Task: estimate the DFT-HSE06 result for hexagonal AgAuNa6O2 in P-6m2.
Answer: lowest optical phonon at the zone centre (negative if imaginary) -34.23 cm⁻¹

Q: What does r²SCAN+rVV10 give for tetragonal AlInMnSe4 in I-4?
A: The magnetic moment is 0.00 μB/atom.

Task: estimate the DFT-r2SCAN result for tetragonal Al3Pd12V in P4/mmm.
Answer: nearest neighbours (Pd–Al) 2.69 Å, nearest neighbours (Pd–Pd) 2.72 Å and nearest neighbours (V–Pd) 2.72 Å

Q: What does HSE06 with r²SCAN's spin-orbit shift give for the YOBr/WS2 vdW heterojunction?
A: The calculated lower sheet's gap is 2.04 eV and the calculated upper sheet's gap is 5.89 eV.

Task: estimate the r²SCAN with HSE06 band edges result for interstitial Be (Be(i)) in tetragonal ordered BeSe0.5S0.5 in I-42d (in the growth environment that most promotes this defect) (remark: further charges may be stable).
Answer: formation energy with Fermi level in mid gap 2.66 eV

Task: estimate the r²SCAN+rVV10 result for monoclinic Ag2NpSc2Se6 in C2/m.
Answer: electrons per atom (filled shells, Ag 4d) 9.8, band centre from the valence band top (filled shells, Ag 4d) -3.50 eV, electrons per atom (filled shells, Sc 3d) 1.6, electrons per atom (filled shells, Np 6d) 2.4, electrons per atom (filled shells, Np 5f) 4.0 and band centre from the valence band top (filled shells, Np 5f) -0.81 eV

Q: What does DFT-r2SCAN give for a (10-12)-oriented surface of trigonal BiO6RuSb in P-31c (outermost layer 2 O, subsurface 2 O and RuSb, from the bulk band edges)?
A: The surface electron affinity is 5.05 eV.

Q: What does r²SCAN+rVV10 give for orthorhombic Au2KS4Sb in I222?
A: The energy above hull is 68 meV/atom, the cohesive energy is 3.37 eV/atom, the density is 5.32 g/cm³ and the formation energy with spin-orbit coupling is -0.399 eV/atom.

Q: What does r²SCANh give for monoclinic Cu2Se3SiTeZn in Cm?
A: The magnetic moment is 0.00 μB/atom.

Task: estimate the DFT-r2SCAN result for V8N in Fm-3m.
Answer: density 6.104 g/cm³, mean distance to the nearest neighbour 2.130 Å, lattice constant a 7.712 Å and mean distance from the V site to its first shell of neighbours 2.573 Å

Task: estimate the DFT-r2SCAN result for hexagonal Al3RhSi2Zr3 in P-62m.
Answer: field gradient Vzz (Zr) 3.51 ×10²¹ V/m², field gradient's asymmetry (Zr) 0.79, quadrupole coupling size (Zr) 14.9 MHz, highest NQR line (Zr) 4.09 MHz, field gradient Vzz (Rh) 0.51 ×10²¹ V/m² and field gradient's asymmetry (Rh) 0.00

Q: What does r²SCAN+rVV10 with HSE06 band edges give for R-3m SmSI(0001) on P63mc BeO(10-10) (remark: 4f levels left out)?
A: The valence offset (film less substrate) is 1.89 eV and the conduction offset (film less substrate) is -4.53 eV.

Q: What does DFT-r2SCAN give for NaCo2O4 in R-3m?
A: The energy above competing phases is 8 meV/atom and the states at Fermi level is 0.25 per eV per atom.

Q: What does r²SCAN+U+rVV10 give for monoclinic Cl8CrNp2 in C2/m?
A: The volume is 25.6 Å³/atom.

Task: estimate the r²SCAN+rVV10 with HSE06 band edges result for H at an interstitial site (H(i)) in monoclinic Li2Se3Sn in Cc (in the growth environment that most promotes this defect).
Answer: formation energy with Fermi level at valence band top (charge +1) 0.06 eV and formation energy with Fermi level at valence band top (charge -1) 3.32 eV

Task: estimate the r²SCAN+rVV10 result for monoclinic AuSeTe2Y4 in P2/m.
Answer: shear modulus 33.9 GPa, Young's modulus 87.1 GPa, Poisson ratio 0.29, density 6.80 g/cm³, hydrostatic bulk modulus 67.8 GPa and universal anisotropy index 1.6

Task: estimate the TPSS result for trigonal CaMn2P2 in P-3m1 (uniaxial strain ∥ [0001]: +1.5%).
Answer: magnetic moment 0.85 μB/atom

Task: estimate the DFT-r2SCAN result for orthorhombic CuScSe2SnTe in Cmcm.
Answer: electrons per atom (filled shells, Cu 3d) 9.7, band centre from the valence band top (filled shells, Cu 3d) -2.93 eV, electrons per atom (filled shells, Sc 3d) 1.7, band centre from the valence band top (filled shells, Sc 3d) -3.05 eV, electrons per atom (filled shells, Sn 5s) 1.9 and band centre from the valence band top (filled shells, Sn 5s) -6.56 eV

Task: estimate the DFT-r2SCAN result for sulvanite-type Cu3TaS4 in P-43m.
Answer: largest Pockels coefficient 0.77 pm/V, largest n3r 10.8 pm/V, largest n3r over the permittivity along the field 1.78 pm/V and refractive index 2.411
Experiment gives Cu3TaS4 (P-43m) a refractive index of 2.45 (film, at 477 nm, optical interference fringes).

Task: estimate the DFT-r2SCAN result for orthorhombic NaO4PtRh in Imma.
Answer: distance to the next valence band 0.00 eV

Task: estimate the DFT-r2SCAN result for monoclinic Co5Pd in C2/m.
Answer: log moment slope with log volume 0.42 and hydrostatic bulk modulus 197 GPa

Task: estimate the r²SCAN+rVV10 result for triclinic Ag3Br5 in P-1.
Answer: hole mass (at 17° from [11−1]) 0.64 m_e, hole mass (at 14° from b) 2.2 m_e and hole mass (at 26° from a) 3.0 m_e

Task: estimate the DFT-HSE06 result for monoclinic IrNbO6Sr2 in P21/m.
Answer: calculated least direct gap 1.90 eV, calculated band gap with spin-orbit coupling 1.70 eV and calculated least direct gap with spin-orbit coupling 1.74 eV

Task: estimate the r²SCAN shifted to the HSE06 gap result for Cs2RbBiF6 in Fm-3m.
Answer: refractive index at long wavelengths 1.54, electronic permittivity 2.37, refractive index at 589 nm 1.56, Abbe number 48, onset of direct absorption at 1 per μm 6.29 eV and calculated onset above band gap 0.19 eV

Task: estimate the DFT-r2SCAN result for La2Ni3 in Cmce.
Answer: highest mode slope 6.9 cm-1/GPa, highest mode Gruneisen parameter 2.50, least Gruneisen parameter of modes from 50 cm-1 -0.3 and bulk modulus 84 GPa

Task: estimate the DFT-r2SCAN result for monoclinic B4CNbZr5 in C2/m.
Answer: density 6.078 g/cm³, mean distance to the nearest neighbour 2.331 Å, lattice constant a 10.76 Å, lattice constant b 4.804 Å, lattice constant c 6.735 Å and β of the conventional cell 108.4 °

Q: What does DFT-HSE06 give for tetragonal ordered In0.2Ga0.8Bi in I-4m2?
A: The lowest optical phonon at the zone centre (negative if imaginary) is 27.82 cm⁻¹.

Q: What does DFT-r2SCAN give for monoclinic HO6SrTeV in P21/c?
A: The shear modulus is 25.8 GPa, the Young's modulus is 65.5 GPa, the Poisson ratio is 0.27, the density is 4.25 g/cm³, the hydrostatic bulk modulus is 45.0 GPa and the universal anisotropy index is 0.62.

Task: estimate the DFT-r2SCAN result for tetragonal Ag2BeS4Sn in I-42m.
Answer: electronic permittivity 6.65, ionic permittivity 2.83, refractive index 2.58, birefringence 0.057, reflectance below the gap 0.195 and electronic polarisability 26.4 Å³ per formula unit

Task: estimate the DFT-r2SCAN result for orthorhombic BaMg2Zn in Cmcm.
Answer: interband ε2 (0.5 eV) 78, interband ε2 (0.75 eV) 38, interband ε2 (1 eV) 30, interband ε2 (1.25 eV) 22, interband ε2 (1.5 eV) 20 and interband ε2 (2 eV) 18

Task: estimate the SevenNet-0+D3(BJ) (machine-learned potential) result for SrMgGe in Pnma.
Answer: volume 25.1 Å³/atom

Task: estimate the r²SCAN+rVV10 result for orthorhombic NSbSnY4 in Cmcm.
Answer: states at the Fermi level 0.43 per eV per atom